Values from experiment

- Co7P6H4O24 (P-1, 41 atoms per cell, diffraction): unit-cell volume (experimental) 421 Å³, or 10.27 Å³ per atom
- Eu2Sn2O7 (pyrochlore, Fd-3m, Z = 8): unit-cell volume (experimental) 1149 Å³, or 13.06 Å³ per atom
- Li4UO5 (I4/m, Z = 2, 298 K, powder X-ray diffraction): unit-cell volume (experimental) 201 Å³, or 10.05 Å³ per atom
- MgCr2O4 (Fd-3m, Z = 8, X-ray powder diffraction): unit-cell volume (experimental) 577.5 Å³, or 10.31 Å³ per atom
- V5Si3 (I4/mcm, Z = 4): unit-cell volume (experimental) 422.9 Å³, or 13.22 Å³ per atom
- YFe4P12 (filled skutterudite, Im-3, 34 atoms per cell): unit-cell volume (experimental) 472.6 Å³, or 13.90 Å³ per atom
- KClO3 (Pnma, 20 atoms per cell, 296 K, diffraction): unit-cell volume (experimental) 347 Å³, or 17.35 Å³ per atom
- Rb2SeCl6 (K2PtCl6 type (J1_1), Fm-3m, 36 atoms per cell): unit-cell volume (experimental) 1000 Å³, or 27.78 Å³ per atom
- La3Cu3Sb4 (I-43d, Z = 4): unit-cell volume (experimental) 949.9 Å³, or 23.75 Å³ per atom
- CeCo4B (P6/mmm, Z = 2, diffraction): unit-cell volume (experimental) 150.4 Å³, or 12.53 Å³ per atom
- C4H4Br (P21/c, Z = 4, 297 K, diffraction): unit-cell volume (experimental) 432.4 Å³, or 12.01 Å³ per atom
- Rb2AgInF6 (cubic elpasolite, Fm-3m, 40 atoms per cell): unit-cell volume (experimental) 704.3 Å³, or 17.61 Å³ per atom
- Mn6Ni16As7 (Fm-3m, Z = 4, diffraction): unit-cell volume (experimental) 1482 Å³, or 12.77 Å³ per atom
- ThFe5 (D2d, P6/mmm, 6 atoms per cell): unit-cell volume (experimental) 91.68 Å³, or 15.28 Å³ per atom
- Cu2Mg (C15 (Cu2Mg type), Fd-3m, Z = 8): unit-cell volume (experimental) 347.4 Å³, or 14.48 Å³ per atom
- Mg3Cr2Si3O12 (garnet, cubic, Ia-3d, 160 atoms per cell, synchrotron powder XRD): unit-cell volume (experimental) 1558 Å³, or 9.74 Å³ per atom